DFT results

compound & space group & case & theory & m$_e$* [m₀] & measured \\
\hline
ZnTe & P6422 & -1% biaxial strain in the (10-10) plane & HSE06 & 0.09 & unstrained ZnTe (F-43m): electron mass 0.13 m_e \\